Q: What does PET-MAD-S 1.6 (machine-learned potential) give for AlB2-type TaB2 (space group P6/mmm) (+3.6% uniaxial strain along [11-20])?
A: The cell volume per atom is 9.3 Å3/atom.
In experiments on unstrained TaB2 (P6/mmm), the volume is 8.90 Å³/atom (diffraction).

Q: What does r2SCAN meta-GGA give for La2RuAuIn (space group P21/m)?
A: The cell volume per atom is 25.7 Å3/atom.

Task: estimate the HSEsol result for La3Ga2 (space group I4/mmm) (-1.5% biaxial strain in the (001) plane) (remark: doubtful: it relaxed to a cell whose proportions differ from the given one's by over 8%).
Answer: cell volume per atom 29.4 Å3/atom

Task: estimate the r2SCAN meta-GGA result for Ta3Au4 (space group I4/mmm).
Answer: cell volume per atom 17.4 Å3/atom

Q: What does r2SCAN meta-GGA give for U2RuC2 (space group I4/mmm) (remark: doubtful)?
A: The cell volume per atom is 14.9 Å3/atom.

Task: estimate the r2SCAN meta-GGA result for LaRh (space group P21/m).
Answer: cell volume per atom 23.6 Å3/atom

Q: What does r2SCAN meta-GGA give for Li5Ge3Sb (space group Amm2)?
A: The cell volume per atom is 17.5 Å3/atom.

Task: estimate the r2SCAN meta-GGA result for Ni4In2SnSb (space group Pm).
Answer: cell volume per atom 16.1 Å3/atom

Task: estimate the r2SCAN meta-GGA result for LiTlTc2O8 (space group C2/m).
Answer: cell volume per atom 16.7 Å3/atom

Q: What does r²SCAN+rVV10 give for MoCo3Si5 (space group I-4m2)?
A: The cell volume per atom is 13.0 Å3/atom.

Task: estimate the GFN1-xTB (tight binding) result for Cu (uniaxial strain ε = -1% along [110]).
Answer: cell volume per atom 13.9 Å3/atom
Experiment gives unstrained Cu (Fm-3m) a volume of 11.50 Å³/atom (diffraction).

Q: What does r2SCAN meta-GGA give for Mg3Y3PdAgAl (space group P-6)?
A: The cell volume per atom is 23.0 Å3/atom.

Q: What does r2SCAN meta-GGA give for BaLaMnRuO6 (space group I-4)?
A: The cell volume per atom is 12.7 Å3/atom.

Task: estimate the r²SCAN+rVV10 result for InGaAsP (space group I212121).
Answer: cell volume per atom 23.8 Å3/atom

Q: What does r2SCAN meta-GGA give for BiCdVO5 (space group Pna21)?
A: The cell volume per atom is 14.4 Å3/atom.
In experiments on BiCdVO5 (Pna21), the volume is 14.37 Å³/atom (diffraction).

Q: What does optB88-vdW give for hexagonal close-packed Re?
A: The cell volume per atom is 15.0 Å3/atom.
Experiment gives Re (P63/mmc) a volume of 14.71 Å³/atom (diffraction).

Task: estimate the r2SCAN meta-GGA result for CrRh3Zn2 (space group P4/mmm).
Answer: cell volume per atom 13.4 Å3/atom

Q: What does r²SCAN+rVV10 give for ordered MoTe0.5Se1.5 (space group P3m1)?
A: The cell volume per atom is 21.8 Å3/atom.

Task: estimate the PET-OMat-S (machine-learned potential) result for Mn2IrCo2PdGa2 (space group P-4m2) (+2.4% biaxial strain in the (001) plane).
Answer: cell volume per atom 13.4 Å3/atom

Task: estimate the r2SCAN meta-GGA result for ZrTi2Ga5 (space group I4/mmm).
Answer: cell volume per atom 16.2 Å3/atom

Q: What does r2SCAN meta-GGA give for SrZn5 (space group Cmcm)?
A: The cell volume per atom is 18.7 Å3/atom.
When SrZn5 (Pnma) is measured, the volume is 19.59 Å³/atom (diffraction).

Q: What does r2SCAN meta-GGA give for Sr3VN3 (space group P63/m)?
A: The cell volume per atom is 19.7 Å3/atom.

Q: What does HSE06 hybrid DFT give for CoAl2Cu (space group P4/mmm) (remark: doubtful)?
A: The cell volume per atom is 12.4 Å3/atom.

Q: What does HSE06 hybrid DFT give for Cd4S2SeTe (space group Amm2)?
A: The cell volume per atom is 28.7 Å3/atom.